In experiments on Al2O3 (R-3c), the exciton binding is 0.13 eV (from a model of the critical points, by vacuum ultraviolet spectroscopy). In experiments on Al2O3 (sapphire, R-3c), the refractive index is 1.76 (birefringent). According to HSE06+BSE, Al2O3 in P63/mmc, no. 194 has a binding energy of the lowest direct exciton of 0.523 eV, an energy of the lowest bright exciton of 5.714 eV and a refractive index at 589 nm with excitons of 1.734.
According to HSE06+BSE, CTGS (Ca3Ga3Si2TaO14) has a binding energy of the lowest direct exciton of 1.103 eV, an energy of the lowest bright exciton of 4.838 eV and a refractive index at 589 nm with excitons of 1.892.
According to HSE06+BSE, CaTaVO6 in Cm, no. 8 has a binding energy of the lowest direct exciton of 2.155 eV and an energy of the lowest bright exciton of 3.257 eV.
According to G0W0+BSE, Cs2H2FBr3 in Fmm2, no. 42 has a binding energy of the lowest direct exciton of 0.855 eV, an energy of the lowest bright exciton of 5.904 eV and a refractive index at 589 nm with excitons of 1.640.
According to HSE06+BSE, a sheet of Sn3ZnO4 in Amm2 (1 layer) has a binding energy of the lowest direct exciton of 1.433 eV and an energy of the lowest bright exciton of 2.495 eV.
In experiments on unstrained SiO2 (tridymite, Cc), the refractive index is 1.47 (at 589 nm, average over directions). In experiments on unstrained SiO2 (α-quartz, P3121), the exciton binding energy is 0.6 eV (single crystal, approximate, absorption edge minus first exciton peak). At the HSE06+BSE level, SiO2 in Cc, no. 9 (+1.6% equibiaxial strain in (010), other strain components zero) shows a binding energy of the lowest direct exciton of 1.323 eV and a refractive index at 589 nm with excitons of 1.529.
According to HSE06+BSE, LiNbO3-type ZnTiO3 has a binding energy of the lowest direct exciton of 0.496 eV and a refractive index at 589 nm with excitons of 2.461.
According to HSE06+BSE, C10H6Ga2F4N4 in C2/m, no. 12 has a binding energy of the lowest direct exciton of 1.473 eV, an energy of the lowest bright exciton of 3.643 eV and a refractive index at 589 nm with excitons of 1.839.
Measurements on unstrained La2O3 (P-3m1) find a refractive index of 1.89 (at 2000 nm). At the HSE06+BSE level, hexagonal La2O3 (sheared by +3.6% between the [1-100] and [0001] axes) (remark: doubtful) shows a binding energy of the lowest direct exciton of 0.492 eV and a refractive index at 589 nm with excitons of 2.205.
According to HSE06+BSE, RbLiWO4 in I-4, no. 82 ([001] axis strained by -3.6%, remaining dimensions unchanged) has a binding energy of the lowest direct exciton of 2.744 eV, an energy of the lowest bright exciton of 4.082 eV and a refractive index at 589 nm with excitons of 1.711.
At the HSE06+BSE level, Y2O2Te in I4/mmm, no. 139 (under biaxial strain of +1% in the (110) plane) shows a binding energy of the lowest direct exciton of 0.325 eV and an energy of the lowest bright exciton of 2.599 eV.
At the HSE06+BSE level, LaGaF6 in Fm-3m, no. 225 (remark: doubtful) shows a binding energy of the lowest direct exciton of 2.716 eV, an energy of the lowest bright exciton of 6.379 eV and a refractive index at 589 nm with excitons of 1.473.